When AgCr2Se4 in Fd-3m, no. 227 is calculated with DFT-r2SCAN, the Ag atomic magnetic moment μ(Ag) is -0.08 Bohr magnetons, the Cr atomic magnetic moment μ(Cr) is 2.90 Bohr magnetons and the Se atomic magnetic moment μ(Se) is -0.18 Bohr magnetons.
We ran MACE-MPA-0 (machine-learned potential) on RbAgS in P-6m2 and found that its bulk elastic modulus is 32 GPa.
When electrons in AgGaSeS in Cc is calculated with HSE06+SOC, the maximum power factor per unit relaxation time (PF/τ) at 300 K is 1.6 ×10¹⁰ W/(m K² s), the maximum power factor per unit relaxation time (PF/τ) at 600 K is 4.3 ×10¹⁰ W/(m K² s) and the maximum power factor per unit relaxation time (PF/τ) at 900 K is 7.7 ×10¹⁰ W/(m K² s).
We ran r2SCANh on Pb3GeO5 in P21, no. 4 and found that its mean atomic volume is 17.2 Å³/atom. Experimentally, it has a volume of 16.69 Å³/atom (diffraction).
We ran MS2 on SrBaHf2O6 in P4/mmm and found that its electron effective mass is 0.47 mₑ.
When Sc5Nb in Cmmm, no. 65 is calculated with DFT-r2SCAN, the net magnetization is 0.08 Bohr magnetons per atom.
When Sr2BiRuO6 in C2/m, no. 12 is calculated with DFT-HSE06, the calculated minimum direct band gap is 1.34 eV.
When La11In9Al4 in Cmmm, no. 65 is calculated with DFT-r2SCAN, the Vzz at the Al nucleus is -2.53 ×10²¹ V/m², the asymmetry parameter η of the Al EFG tensor is 0.41, the size of the Al NMR quadrupolar coupling CQ is 8.95 MHz and the highest zero-field quadrupole resonance frequency of the Al nuclei is 2.60 MHz.
When Cd2SbPO6 in Cmcm, no. 63 is calculated with PET-OMat-S (machine-learned potential) (remark: without LO-TO splitting), the maximum zone-center phonon frequency (no LO-TO splitting) is 1090 cm^-1.
When Ti2TaNbC4 in P2/m, no. 10 is calculated with DFT-r2SCAN, the unscreened Drude plasma frequency ħω_p is 6.04 eV, the lowest unscreened intraband plasma energy over electric-field directions is 5.97 eV, the energy of the lowest-lying plasmon is 23.20 eV, the solar absorptance of an opaque sample is 48 %, the T_lum (film thickness 10 nm) is 44 % and the energy width ΔE of the hyperbolic window is 0.00 eV.
We ran DFT-PBEsol on CuZn2GaTe4 in I-42m, no. 121 and found that its lowest optical-branch frequency at the BZ center (negative for an imaginary mode) is 54.38 cm^-1.
When CdHg2Zn2S5 in Imm2, no. 44 is calculated with DFT-PBEsol (remark: without LO-TO splitting), the maximum zone-center phonon frequency (no LO-TO splitting) is 303 cm^-1.
We ran r2SCAN+rVV10 with HSE06 band edges on Mg3Sb2 (0001) (P-3m1) on top of CeO2 (111) (Fm-3m) and found that its valence band offset ΔEv (positive if lower in CeO2) is 3.06 eV and its conduction band offset ΔEc (positive if lower in CeO2) is 0.101 eV.
We ran vdW-DF2 on the (001) surface of BaSiTe3 in P-1 (7.9 Å film) and found that its surface electron affinity χ is 4.12 eV.
When antisite vanadium on the copper sublattice in sulvanite Cu3VS4 is calculated with DFT-HSE06, the (+/0) thermodynamic transition level above the valence band edge is 0.67 eV, the (+/0) thermodynamic transition level below the conduction band edge is 1.36 eV, the (0/-) thermodynamic transition level above the valence band edge is 1.40 eV and the (0/-) thermodynamic transition level below the conduction band edge is 0.64 eV.
When C10H18FN7STe in P-1, no. 2 is calculated with r2SCAN+rVV10, the Bader partial charge averaged over C sites is 0.52 e, the Bader partial charge averaged over H sites is 0.06 e, the Bader partial charge averaged over N sites is -1.27 e, the Bader partial charge averaged over Te sites is 1.43 e, the Bader partial charge averaged over S sites is 1.95 e and the Bader partial charge averaged over F sites is -0.78 e.
We ran DFT-r2SCAN on rock salt MgS and found that its binding energy Eb of the Frohlich hole polaron is 121 meV and its electron Fröhlich polaron binding energy is 67 meV.
We ran DFT-r2SCAN on La2Rh3CuAl4 in P-4m2, no. 115 and found that its real dielectric function ε1(633 nm) is -4.4 and its ε2 at 633 nm is 15.
When titanite-type CaAlSiO4F is calculated with DFT-r2SCAN, the distance to the convex hull is 0.0 meV atom⁻¹, the cohesive energy is 6.26 eV atom⁻¹ and the ρ_calc is 3.44 g/cm^3.
When amorphous Si0.79Al0.11Ba0.1O1.845 is calculated with r2SCAN+rVV10 (remark: a learned potential made the glass), the volumetric mass density is 2.671 g/cm^3, the elastic modulus (E) is 62.930 GPa, the mean number of nearest neighbours around a cation is 4.352, the mean bond length is 1.847 Å and the formation energy per atom (E_form) is -3.038 eV atom⁻¹.
When Mn6Si2B in P-62m, no. 189 is calculated with DFT-r2SCAN, the bulk elastic modulus is 133 GPa.
When GdPaRh2 in P21/m, no. 11 is calculated with DFT-r2SCAN, the Gd-site μ_spin magnitude (incl. SOC) is 7.06 Bohr magnetons.
When SrHfS3 in Pmc21, no. 26 is calculated with DFT-r2SCAN, the electron mass parallel to the a-axis is 0.22 mₑ, the electron effective mass along b is 0.45 mₑ and the electron mass parallel to the c-axis is 0.47 mₑ.
When ScHfSi2 in Amm2, no. 38 is calculated with DFT-r2SCAN, the ρλ product along the least favorable axis is 30.5 ×10⁻¹⁶ Ω m².